Simulation summary

Formula	Symmetry	Case	Method	Remark	Result	measured
(100) FeIr$_{2}$ surface	No. 12	9.3 Å film	LDA	not the ground state	DOS within ~0.2 eV of E$_{F}$ 1.344 states/eV per atom; spin polarization near E$_{F}$ 1.81 %; maximum spin magnetic moment on a single atom 2.323 Bohr magnetons	-
AgCuGeF$_{6}$	No. 163	-	r2SCAN	-	D(E$_{F}$) 0.098 per eV per atom	-
scheelite-type lutetium orthovanadate	-	-	HSE03	-	theoretical min. direct gap 3.843 eV	LuVO4 (I41/amd): band gap 3.79 eV (normal-incidence reflectance maximum)
TaCo	No. 62	-	r2SCAN	-	N_5d(E$_{F}$) of Ta in states/(eV·Ta atom) 0.33; N_3d(E$_{F}$) of Co in states/(eV·Co atom) 0.21	-
K$_{2}$NpSnBr$_{8}$	No. 10	-	r²SCAN+U	-	net magnetization 0.25 μB/atom	-
(310) Ti$_{3}$MoN$_{4}$ surface	No. 221	terminated by a half layer of Ti$_{2}$N$_{2}$, with TiMoN$_{2}$ beneath	r2SCAN	-	mean surface energy γ 1.73 J m-2; mean direction-averaged surface stress (tensile positive) 2.1 N/m	-
Nb3Ru2Mo3	Immm	-	MACE-MPA-0 (machine-learned potential)	-	ΔE$_{f}$ -0.06 eV atom⁻¹	-
NaK$_{2}$Rb$_{2}$F$_{5}$	No. 12	-	HSE06+BSE	-	ground-state direct-exciton binding energy 1.465 eV; energy of the lowest optically active exciton 6.458 eV; n at 589 nm including e–h interaction 1.470	-